{"formula": "ZnSeF", "sg": "C2", "xc": "r2SCAN", "calculated energy gap [eV]": 1.79}
{"formula": "Sc2AlN3", "sg": "I4/mmm", "xc": "PBEsol", "remark": "doubtful: the gap is so narrow that the bands may be crossed or inverted", "calculated energy gap [eV]": 0.14}
{"formula": "Fr2RbCoF6", "sg": "Immm", "xc": "r2SCAN+U", "calculated energy gap [eV]": 2.49}
{"formula": "ScInTe3", "sg": "Cmc21", "xc": "GW (G0W0 from r2SCAN)", "calculated energy gap [eV]": 1.48}
{"formula": "RbBrF6 (rubidium hexafluoridobromate(V))", "sg": "#166", "case": "in the KBrF6 lattice", "xc": "DD-RSH-CAM", "calculated energy gap [eV]": 7.86}
{"formula": "Sr2GeO4 (strontium orthogermanate)", "sg": "#11", "xc": "r2SCANh", "calculated energy gap [eV]": 5.23}
{"formula": "ordered Ga0.75Al0.25P", "sg": "#121", "xc": "r2SCAN", "calculated energy gap [eV]": 1.89}
{"formula": "HoKP4O12", "sg": "#15", "xc": "HSE06", "remark": "4f levels left out", "calculated energy gap [eV]": 7.47}
{"formula": "post-perovskite magnesium metagermanate", "xc": "evGW@r2SCAN", "calculated energy gap [eV]": 6.09, "experiment": "MgGeO3 (Pbca): optical gap = 5.68 eV (polycrystal, 295 K, diffuse reflectance)"}
{"formula": "IrNbSi", "sg": "#216", "case": "in the NbCoSi lattice", "xc": "PBEsol+DMFT", "calculated energy gap [eV]": 0.00}
{"formula": "ordered LiHg0.5Zn0.5F4", "sg": "#12", "xc": "HSE06", "calculated energy gap [eV]": 0.00}
{"formula": "SnZn2As2I2", "sg": "#115", "xc": "DD-r2SCANH with spin-orbit coupling", "calculated energy gap [eV]": 1.78}
{"formula": "ZnSbO3", "sg": "R3", "xc": "HSE06", "calculated energy gap [eV]": 2.26}
{"formula": "Cs2Li2HfO4", "sg": "C2/m", "xc": "HSE06", "calculated energy gap [eV]": 4.78}
{"formula": "CsRb2Ag3As2", "sg": "R-3m", "xc": "DD-r2SCANH", "calculated energy gap [eV]": 2.30}
{"formula": "PdSe (palladium monoselenide)", "sg": "#135", "xc": "HSE06", "calculated energy gap [eV]": 0.92, "experiment": "PdSe (P42/m): band gap = 0.2 eV (thermal gap)"}